Ag3Sn (I4/mmm) | DFT-r2SCAN | plasma energy 7.1 eV | root mean square Fermi speed 1.06 ×10⁶ m/s | states of both spins at Fermi level 0.32 per eV per atom | electron phonon coupling lambda 0.44 | transport electron phonon coupling 0.46 | phonon energy below which half of the transport coupling lies 8.7 meV
Li3Hg (Fm-3m) | PBEsol + spin-orbit coupling | plasma energy 6.3 eV | root mean square Fermi speed 0.78 ×10⁶ m/s | coupling weighted logarithmic mean phonon energy 7.5 meV | coupling weighted root mean square phonon energy 18 meV | lambda times mean square phonon energy 240 meV² | phonon energy below which half of lambda lies 5.2 meV
Ba2ZnIn3 (Cm, #8) | DFT-r2SCAN | plasma energy 2.9 eV | root mean square Fermi speed 0.49 ×10⁶ m/s | states of both spins at Fermi level 0.43 per eV per atom | electron phonon coupling lambda 0.44 | transport electron phonon coupling 0.46 | phonon energy below which half of the transport coupling lies 9.0 meV
alpha-W | DFT-r2SCAN | plasma energy 7.5 eV | root mean square Fermi speed 0.97 ×10⁶ m/s | states of both spins at Fermi level 0.37 per eV per atom | electron phonon coupling lambda 0.26 | transport electron phonon coupling 0.26 | phonon energy below which half of the transport coupling lies 20 meV; vs measured: plasma energy 6.41 eV (Drude fit by eye to infrared optical constants), electron–phonon coupling constant 0.26 (femtosecond pump-probe reflectivity)
PrZn3 (Pnma, #62) | DFT-r2SCAN | plasma energy 3.2 eV | root mean square Fermi speed 0.35 ×10⁶ m/s | states of both spins at Fermi level 0.65 per eV per atom | electron phonon coupling lambda 0.82 | transport electron phonon coupling 0.85 | phonon energy below which half of the transport coupling lies 9.6 meV
TiGe (Pnma) | DFT-r2SCAN | plasma energy (a) 1.9 eV | plasma energy (b) 1.9 eV | plasma energy (c) 2.0 eV
Ir3Si (I4/mcm, #140) | DFT-r2SCAN | plasma energy 2.6 eV | root mean square Fermi speed 0.22 ×10⁶ m/s | states of both spins at Fermi level 0.71 per eV per atom | electron phonon coupling lambda 0.51 | transport electron phonon coupling 0.53 | phonon energy below which half of the transport coupling lies 17 meV
D019 WIr3 (P63/mmc) | DFT-r2SCAN | plasma energy 5.1 eV | root mean square Fermi speed 0.52 ×10⁶ m/s | states of both spins at Fermi level 0.52 per eV per atom | electron phonon coupling lambda 0.40 | transport electron phonon coupling 0.41 | phonon energy below which half of the transport coupling lies 19 meV